DFT results

[r2SCAN] MgReH₈ [Cm]: mass per unit volume = 4.03 g/cm^3, decomposition energy ΔEd (compound minus competing phases) = 83 meV per atom, cohesion energy = 2.85 eV per atom
[r²SCAN, from the Fermi surface] InTi₄N₃ [P6₃/mmc]: mean intraband plasma frequency = 1.73 eV
[HSE06] K₂PtO [P4/mmm]: calculated minimum direct energy gap = 2.02 eV, mass per unit volume = 3.78 g/cm^3
[PET-OMAD-S (machine-learned potential)] ordered Hg₀.₅Cd₀.₅Te [P4̄m2] (remark: without LO-TO splitting): maximum zone-center phonon frequency (no LO-TO splitting) = 146 cm^-1
[HSE06] zinc-blende CdTe, under biaxial strain of +0.75% in the (111) plane: calculated band gap = 1.4 eV; vs experiment: unstrained CdTe (F-43m): band gap 1.45 eV (bulk)
[r²SCAN+rVV10, from the optical spectrum] PbW₂O₂Cl₆ [Immm]: plasma frequency of the conduction electrons = 2.87 eV
[PBE] T′-Nd₂CuO₄: bulk modulus = 134 GPa
[PBEsol] B3 AlSb, +1.5% uniaxial strain parallel to [001]: calculated minimum direct band gap = 1.380 eV; vs experiment: unstrained AlSb (F-43m): smallest direct gap 2.2 eV (Gamma-point gap)
[HSE06] Li4SrTeS2 [R-3m]: calculated minimum direct energy gap = 3.43 eV, mass per unit volume = 3.04 g/cm^3, decomposition energy ΔEd (compound minus competing phases) = 53 meV per atom
[r²SCAN+U] V3O4 [Cmmm]: calculated band gap = 0.0 eV
[r²SCAN+rVV10] NaPbTiOsO₆ [F4̄3m]: maximum local magnetic moment = 1.09 μ_B, net magnetization = 0.00 T, magnitude of the spin polarization at the Fermi level = 0.0 %
[r2SCAN] Cs₂HgO₂ [I4/mmm]: volume per atom = 28 Å^3/atom; vs experiment: volume 27.46 Å³/atom (diffraction)